{"formula": "CsKPaBr6", "sg": "P-31c", "xc": "r2SCAN+rVV10", "E_hull [meV atom⁻¹]": 65, "cohesive energy of the solid [eV per atom]": 3.79, "D_calc [g cm⁻³]": 3.76, "SOC-corrected formation energy [eV per atom]": -1.849}
{"formula": "potassium triiodomercurate", "sg": "#33", "measured": "volume = 46.80 Å³/atom (diffraction)", "xc": "r2SCAN+rVV10", "atomic volume [Å3/atom]": 40.6}
{"formula": "indium monoselenide", "case": "2D sheet, uniaxially strained by +1.6% along a shortest lattice vector, transverse dimensions unchanged", "xc": "vdW-DF-C09", "remark": "doubtful", "hole conductivity effective mass (directional harmonic mean) [mₑ]": 3.772}
{"formula": "MnGaSe3", "sg": "#36", "xc": "r2SCAN+rVV10", "remark": "without LO-TO splitting", "ω_max(Γ) [1/cm]": 276}
{"formula": "Cs3IO5", "sg": "#63", "case": "point defect Cl_{O}, Wyckoff position 8g (0.19, 0.75, 0.25), in equilibrium with the host's decomposition products", "xc": "r2SCAN with HSE06 band edges", "formation energy (E_F = E_g/2) [eV]": 2.35}
{"formula": "nickel tellurite", "sg": "#62", "xc": "r2SCAN+U", "largest altermagnetic splitting between spin-up and spin-down bands [eV]": 0.12, "mean altermagnetic band splitting [eV]": 0.029, "altermagnetic (AM) stabilisation energy ΔE = min(E_non-AM) − min(E_AM) [meV per magnetic atom]": 3.0}
{"formula": "Na2Mg2RuH8", "sg": "#55", "xc": "r²SCAN", "frequency of the most intense IR-active phonon [1/cm]": 1408, "integrated IR intensity (strongest peak) [km/mol]": 2198, "total intensity of the IR-active modes [km/mol]": 11956, "max. polar LO freq. [1/cm]": 1754}
{"formula": "Y2RuO6", "sg": "#14", "xc": "r²SCAN", "root mean square displacement (RMSD) of O along the crystallographic a axis at 298 K [angstrom]": 0.089, "O rms displacement from equilibrium along b, ⟨u_b²⟩^(1/2), at 298 K [angstrom]": 0.085, "square root of the c-axis mean-square displacement (MSD) of O at 298 K [angstrom]": 0.087}
{"formula": "K3VSi2O7", "sg": "Cmcm", "xc": "r2SCAN+U", "E_hull [meV atom⁻¹]": 0.0, "D_calc [g cm⁻³]": 3.14}
{"formula": "Ba2ZrOSe3", "sg": "#71", "xc": "r2SCAN+rVV10", "m_e* [mₑ]": 0.58}
{"formula": "RbZn4As3", "sg": "P4/mmm", "case": "at 300 K", "xc": "r²SCAN", "κ-weighted median phonon group velocity for transport along the least conductive direction [km s⁻¹]": 1.1, "median relaxation time τ of the heat carriers in the most thermally resistive direction [ps]": 13}
{"formula": "Sc2GeTe4", "sg": "C2/m", "xc": "r²SCAN", "RMS displacement per Cartesian direction of Sc atoms at 0 K [pm]": 5.1, "RMS displacement per Cartesian direction of Sc atoms at 300 K [pm]": 11.1, "RMS displacement per Cartesian direction of Ge atoms at 0 K [pm]": 5.6, "RMS displacement per Cartesian direction of Ge atoms at 300 K [pm]": 14.4, "RMS displacement per Cartesian direction of Te atoms at 0 K [pm]": 4.0, "RMS displacement per Cartesian direction of Te atoms at 300 K [pm]": 10.2}
{"formula": "β-Ga2O3", "sg": "C2/m", "case": "C on O's site next to Sn on Ga's site", "xc": "HSE06", "remark": "C_O–Sn_Ga(+5) may not be converged; shallow levels aren't counted", "highest stable charge state q_max [e]": 5}
{"formula": "barium aluminate", "sg": "#19", "measured": "BaAl2O4 (P63): optical gap = 6.5 eV (roughly, at 10 K, by ultraviolet excitation spectroscopy, on a powder)", "xc": "HSE06", "theoretical direct gap E_g^dir [eV]": 5.88, "theoretical band gap with SOC [eV]": 5.74}
{"formula": "RuAsTe", "sg": "P21/c", "xc": "r²SCAN", "magnitude of the As quadrupole coupling constant [MHz]": 149, "max. NQR freq. (As) [MHz]": 81.8, "electric field gradient V_zz at Te [×10²¹ V/m²]": 14.7, "Te-site field-gradient asymmetry parameter": 0.32}
{"formula": "ordered Ga0.25Al0.75N", "sg": "#8", "case": "for T = 600 K", "xc": "r²SCAN", "cubic-to-harmonic force ratio in percent at classical thermal displacements": 18, "4ph percentage of the scattering rate of heat-carrying modes": 5, "coherences' conductivity κ_C as a percentage of total lattice thermal conductivity": 0.00}